First-principles data

We ran r²SCAN on orthorhombic BaB<sub>4</sub>Se<sub>7</sub> in Pmn2<sub>1</sub>, no. 31 (at a temperature of 300 K) and found that its frequency below which heat is carried in 100 nm grains (50%) is 79 cm-1 and its frequency below which heat is carried in 100 nm grains (90%) is 192 cm-1. When orthorhombic YInHf<sub>2</sub>O<sub>7</sub> (yttrium indium hafnium oxide) in Imma, no. 74 (at the lattice parameters of YInIr<sub>2</sub>O<sub>7</sub>) is calculated with r²SCAN, the shear modulus (Hill average) is 101.6 GPa, the Young's modulus (Hill average) is 270.0 GPa, the Poisson's ratio (Hill average) is 0.329, the longitudinal speed of sound in a polycrystal is 6.752 km/s and the transverse speed of sound in a polycrystal is 3.411 km/s. When tetragonal Ru-Cu-Al compound RuCuAl in P4/nmm, no. 129 is calculated with HSE06, the volume is 12.9 Å³/atom. When cubic Ru-Ga compound RuGa<sub>2</sub> in Fm-3m, no. 225 is calculated with r2SCAN+rVV10, the net moment is 0.00 μB/atom. When aluminum at the zinc position in monoclinic CuZnGaSe<sub>3</sub> (copper zinc gallium selenide) in Cm, no. 8 is calculated with HSE06, the transition level above valence band (+1/0) is 1.18 eV and the transition level below conduction band (+1/0) is 0.01 eV. When tetragonal RhSnSbO<sub>6</sub> in P4<sub>2</sub>nm, no. 102 (at a temperature of 600 K) is calculated with r²SCAN, the cubic forces at classical thermal displacements percent of harmonic is 19, the four phonon percent of heat carrying phonons scattering is 10 and the tunnelling percent of conductivity is 4. We ran r2SCAN+rVV10 on glassy 57HfO<sub>2</sub>·43BaO (remark: a learned potential made the glass; this method failed its lab check; its conductivities tend to be low) and found that its Allen-Feldman thermal conductivity (100 K) is 0.332 W/(m K), its Allen-Feldman thermal conductivity (150 K) is 0.424 W/(m K), its Allen-Feldman thermal conductivity (200 K) is 0.490 W/(m K), its Allen-Feldman thermal conductivity (250 K) is 0.536 W/(m K), its Allen-Feldman thermal conductivity (400 K) is 0.607 W/(m K) and its Allen-Feldman thermal conductivity (500 K) is 0.628 W/(m K). When triclinic C<sub>22</sub>H<sub>34</sub>Al<sub>2</sub>N<sub>2</sub> in P-1, no. 2 is calculated with r2SCAN+rVV10, the electron mass (at 6° from [101]) is 2.1 m_e and the electron mass (at 9° from the normal to the ac plane) is 17 m_e. When tetragonal Ni<sub>3</sub>B (nickel boride) in I-4, no. 82 is calculated with r²SCAN, the plasma frequency is 2.93 eV, the rms Fermi velocity is 2.14 ×10⁵ m/s, the resistivity times mean free path is 13.0 ×10⁻¹⁶ Ω m², the lowest plasma frequency is 2.36 eV, the highest plasma frequency is 3.83 eV and the resistivity times mean free path along best axis is 8.36 ×10⁻¹⁶ Ω m². When NiGe in P213 is calculated with PBEsol+DMFT, the computed band gap is 0.00 eV. When the (010) surface plane of orthorhombic SrS<sub>3</sub> (strontium sulfide) in Aea2, no. 41 (S-terminated, with SrS beneath) is calculated with r2SCAN+rVV10, the computed gap at face is 1.25 eV. We ran PBEsol on CrB in Cmcm (remark: without LO-TO splitting) and found that its top optical phonon is 838 cm-1. We ran HSE06 on a neutral native potassium interstitial in rhombohedral RbKPb<sub>2</sub>I<sub>6</sub> (rubidium potassium lead iodide) in R3, no. 146 (calculated in a cell of 30 atoms) (remark: doubtful) and found that its net spin moment of the cell is 0.000 μB and its largest spin moment on one atom is 0.000 μB. We ran r²SCAN on orthorhombic Pd-Ag compound PdAg in Pmmn, no. 59 and found that its unscreened plasma energy of free electrons is 5.70 eV, its least unscreened plasma energy over polarisations is 5.61 eV, its plasmonic quality −ε1/ε2 at 633 nm is 0.34, its sunlight absorbed by an opaque piece is 37 %, its daylight through a 10 nm film is 27 % and its width of hyperbolic range is 0.00 eV. When monoclinic Ba<sub>2</sub>SrTaO<sub>6</sub> (barium strontium tantalum oxide) in C2/m, no. 12 is calculated with r²SCAN, the net moment is 0.10 μB/atom. We ran HSE06 + SOC on the AlAsP (P fraction 0.25)/InAlP (In fraction 0.375) heterojunction, strained to AlAs<sub>0.75</sub>P<sub>0.25</sub> (001) and found that its electron barrier from the first layer into the second is 0.027 eV, its hole barrier from the first layer into the second is 0.165 eV, its computed first layer's gap is 1.999 eV and its computed second layer's gap is 2.191 eV. When tetragonal K-Mg-Bi compound KMgBi in P4/nmm, no. 129 is calculated with HSE06 + SOC, the undoped conductivity over relaxation time (600 K) is 0.043 ×10¹⁸ per Ω m s and the undoped conductivity over relaxation time (900 K) is 0.30 ×10¹⁸ per Ω m s. When the (11-20) surface plane of hexagonal BaGeAs in P-6m2, no. 187 (9.2 Å thick layer) is calculated with PBEsol, the work function is 3.17 eV. When cubic Pu-Tl compound PuTl<sub>3</sub> in Pm-3m, no. 221 is calculated with PBEsol, the volume is 25.7 Å³/atom. When orthorhombic Sr-Rh-Cu compound Sr<sub>4</sub>RhCu<sub>3</sub> in Pmm2, no. 25 is calculated with r²SCAN, the absorption of a small sphere in water (400 to 700 nm) is 26 μm²/μm³ and the absorption of a small sphere in water (700 to 1350 nm) is 8.7 μm²/μm³. When orthorhombic Zr-Fe-Ir compound ZrFeIr in Imma, no. 74 is calculated with r2SCAN + SOC, the magnetic anisotropy energy is 0.13 meV per magnetic atom. We ran r2SCAN shifted to the HSE06 gap + SOC on monoclinic AuAsP<sub>2</sub>O<sub>8</sub> in C2/m, no. 12 and found that its refractive index at 589 nm (at 33° from a) is 1.74, its refractive index at 589 nm (along b) is 1.74 and its refractive index at 589 nm (at 43° from c) is 1.84. When sodium yttrium pyrophosphate in P21, no. 4 is calculated with r²SCAN (remark: signs depend on the cell's orientation), the piezoelectric strain coefficient (d14) is 11.6 pC/N, the piezoelectric strain coefficient (d16) is -1.3 pC/N, the piezoelectric strain coefficient (d21) is -2.4 pC/N, the piezoelectric strain coefficient (d22) is -5.3 pC/N, the piezoelectric strain coefficient (d23) is 7.2 pC/N and the piezoelectric strain coefficient (d25) is 6.6 pC/N. In the lab, K3Cu3Th2S7 (Cmcm) shows an optical gap of 2.49 eV (at an unstated temperature, by optical spectroscopy). When orthorhombic K<sub>3</sub>Cu<sub>3</sub>Th<sub>2</sub>S<sub>7</sub> (potassium copper thorium sulfide) in Cmcm, no. 63 is calculated with r2SCAN+D4, the computed least direct gap is 1.60 eV.